ordered Sn0.25Ge0.75O2 [Immm, #71], conduction-band electrons / PBEsol on HSE06 bands / high-energy cut-off of the phonon spectrum 103 meV
CaFe3O(PO4)3 [P2_1/m, #11] / HSE / calculated bandgap 3.34 eV
ordered Ge0.375Sn0.625 [R3m, #160] / DFT-LDA / density of states N(E) averaged over approximately EF ± 0.2 eV 0.155 states/eV per atom
K3ScV2O8 [P-3m1, #164] / r²SCAN / average volume per atom 15.2 A^3/atom; vs expt.: volume 15.36 Å³/atom (293 K, diffraction)
AgSn2TeSe2 [Cmc2_1, #36] / r2SCAN+rVV10 / Fermi-level DOS including spin-orbit effects 0.35 per eV per atom
KLaFe(CN)6 [P-31c, #163] / r²SCAN / principal EFG component Vzz at the K site 1.11 ×10²¹ V/m² / (Vxx − Vyy)/Vzz at the K site 0.00 / magnitude of CQ(K) 1.62 MHz / highest pure quadrupole resonance frequency of potassium 0.811 MHz / principal EFG component Vzz at the La site 8.80 ×10²¹ V/m² / (Vxx − Vyy)/Vzz at the La site 0.00
Hg2TcI8 [C2/m, #12] / r2SCAN+rVV10 / magnetic moment per atom 0.00 Bohr magnetons per atom
Ag2MgSnS4 [P-42m, #111], T = 300 K / r²SCAN / κph ∥ a 1.3 W m-1 K-1 / LTC along the b-axis 1.3 W m-1 K-1 / lattice thermal conductivity along the c axis 0.83 W m-1 K-1
Mn6ZnGeN2 [P4/mmm, #123] / r²SCAN / magnetic moment per atom 2.02 Bohr magnetons per atom
Cu6NbVTe8 [P-42m, #111], H_i / r2SCAN+rVV10 with HSE06 band edges / number of unpaired electrons (q = +1) 0.00 / number of unpaired electrons (q = 0) 1 / number of unpaired electrons (q = -1) 0.00
LaZnSn [P-6m2, #187] / r²SCAN / average volume per atom 26.4 A^3/atom
Tl2CrUCl8 [P-1, #2] / r2SCAN+U+rVV10 / principal EFG component Vzz at the Tl site -6.29 ×10²¹ V/m² / (Vxx − Vyy)/Vzz at the Tl site 0.96 / principal EFG component Vzz at the Cr site -3.21 ×10²¹ V/m² / (Vxx − Vyy)/Vzz at the Cr site 0.82 / magnitude of CQ(Cr) 11.7 MHz / highest pure quadrupole resonance frequency of chromium 6.45 MHz
BaMgAsH [P3m1] / GGA-PBEsol / heat of formation -0.85 eV per atom
Zr4AlC2 [Cmcm, #63] / r²SCAN / volume-specific absorption cross-section σ_abs/V of a small sphere in H₂O (400–700 nm) 14 μm²/μm³ / volume-specific absorption cross-section σ_abs/V of a small sphere in H₂O (700–1350 nm) 7.0 μm²/μm³
ordered Hf0.875Zr0.125O2 (001) surface [P1, #1], 2 O termination above 2 O, 2 Hf, 2 Hf, 2 O, 2 O, 2 O, 2 O and 2 Hf, from the bulk band edges / HSE / surface ionization energy 8.67 eV
Hf2TiS5Se [Cm, #8], +3% [100] uniaxial strain / rVV10 (remark: without LO-TO splitting) / highest optical phonon frequency at Γ 324 cm^-1
Ni2SiO4 [Fd-3m, #227] / r2SCAN0 / isotropic modulus of rigidity 120 GPa / isotropic modulus of elasticity E 307 GPa / ν_iso 0.286 / elastic modulus C11 400 GPa / elastic modulus C12 158 GPa / elastic modulus C13 158 GPa; vs expt.: shear modulus 106 GPa (spinel, single crystal, 298 K), C11 366 GPa (single crystal, 293 K, Brillouin spectroscopy), C12 155 GPa (single crystal, 293 K, Brillouin spectroscopy); Ni2SiO4 (olivine, Pnma): Poisson's ratio 0.29 (single crystal, 298 K, Hill average of single-crystal constants, Brillouin scattering)
Ba2Ni3F10 [C2/m, #12] / r2SCAN+U shifted to the HSE06 gap / RI (long-wavelength limit) 1.57 / electronic dielectric constant 2.47 / refractive index at a wavelength of 589 nm 1.58 / static electronic birefringence 0.007 / birefringence at 589 nm 0.007 / V-number 76
beta-acetonitrile (C2H3N), under an applied pressure of 4 GPa / DD-PBE0 / calculated smallest direct gap 9.757 eV
cubic spinel CaFe2O4 / r2SCAN+U / Fe 3d orbital occupancy per atom 5.6 / centre of gravity of the occupied Fe 3d states with respect to the top of the valence band -5.73 eV / O 2p orbital occupancy per atom 5.2 / centre of gravity of the occupied O 2p states with respect to the top of the valence band -2.45 eV
a-S0.71Si0.29 / r2SCAN+rVV10 (remark: a learned potential made the glass) / ε∞ 3.49 / static relative permittivity 4.41
Ba3OSe2 [C2/c, #15] / r2SCAN+rVV10 / average volume per atom 32.4 A^3/atom
tetragonal YOF [P4/nmm], electrons / HSE06 + SOC / maximum PF/τ at room temperature 3.1 ×10¹⁰ W/(m K² s) / maximum PF/τ at 600 K 8.4 ×10¹⁰ W/(m K² s) / maximum PF/τ at 900 K 15 ×10¹⁰ W/(m K² s)
Pd4InSn [C2/m, #12] / r²SCAN / Bader volume averaged over Pd sites 17.1 Å³ / Bader volume averaged over In sites 15.0 Å³ / Bader volume averaged over Sn sites 16.3 Å³